First-principles data

compound, symmetry, system, observed, method, atomic volume [A^3/atom]
NaBF4, #121, -, NaBF4 (Cmcm): volume = 12.11 Å³/atom (diffraction), r2SCAN, 12
Cs2Ti2Si2O9, #164, -, -, r2SCAN, 22
BeICl, #65, -, -, rev-vdW-DF2, 27
β-Ag2MoO4, -, -, "volume = 14.45 Å³/atom (298 K, diffraction)", r2SCAN, 14
Mn4Co2CuAuAl8, #69, -, -, PET-OMat-S (machine-learned potential), 13
SnSe2, #122, -, SnSe2 (P-3m1): volume = 25.73 Å³/atom (diffraction), r2SCAN+rVV10, 30
Ba2PCl, R-3m, +1.6% uniaxial strain along [11-20], unstrained Ba2PCl (R-3m): volume = 35.15 Å³/atom (diffraction), r2SCAN, 36
B11 TiAu, P4/nmm, -, TiAu (Pm-3m): volume = 17.23 Å³/atom (diffraction), PBE, 17
CdHfO3, #63, -, -, PBE, 13
rorisite (CaFCl), P4/nmm, -, volume = 17.23 Å³/atom (diffraction), PET-OMAD-S+D3(BJ) (machine-learned potential), 16
AlSb, #216, -, volume = 28.86 Å³/atom (diffraction), rSCAN, 30
PdGe2Te4, R-3m, -, -, r2SCAN, 27
cubic Laves phase YPt2, -, -, volume = 18.22 Å³/atom (diffraction), r2SCAN, 19
RbSnBr3, #161, -, -, r2SCAN+rVV10, 37
C49 TiSi2, #63, -, TiSi2 (Fddd): volume = 14.14 Å³/atom (diffraction), PET-OMAD-S (machine-learned potential), 14
LuAlC, #164, -, -, r2SCAN, 17
NdGa2Al2, #139, -, -, r2SCAN, 20
hexagonal ZnS, -, +1.6% [0001] uniaxial strain, unstrained ZnS (P63mc): volume = 19.81 Å³/atom (diffraction), LDA, 19
B3 BeTe, -, biaxially strained by +1.2% in the (110) plane, -, PET-MAD-S 1.6 (machine-learned potential), 23
SrGeH6, #166, -, -, r2SCAN+rVV10, 10
SiBr2, #63, -, "SiBr2 (C2/c): volume = 34.42 Å³/atom (250 K, diffraction)", r2SCAN+D4, 34
Cs2LiNbO4, #36, -, -, r2SCAN, 20
MoO3·H2O, #14, -, -, r2SCAN+rVV10, 10
CaNb2O6, Aea2, -, CaNb2O6 (Pbcn): volume = 12.41 Å³/atom (diffraction), r2SCAN+rVV10, 12
Sr3Sm2Zr4F28, I-42m, -, -, PBE0, 15
Cs4Co2Fe2O9, #5, -, -, r2SCAN+rVV10, 21
cubic CdTe, #216, -, volume = 34.01 Å³/atom (diffraction), LDA, 33
Li7PaO6, R3, -, -, r2SCAN+rVV10, 10
CsCl-type AlIr, -, -, -, LAK, 14
ZrTi2O6, #122, -, -, r2SCAN, 11
Ba2CePtO6, #225, -, volume = 14.86 Å³/atom (diffraction), r2SCAN, 15
B1 ZrC, -, -, "volume = 12.98 Å³/atom (298 K, diffraction)", TPSS, 13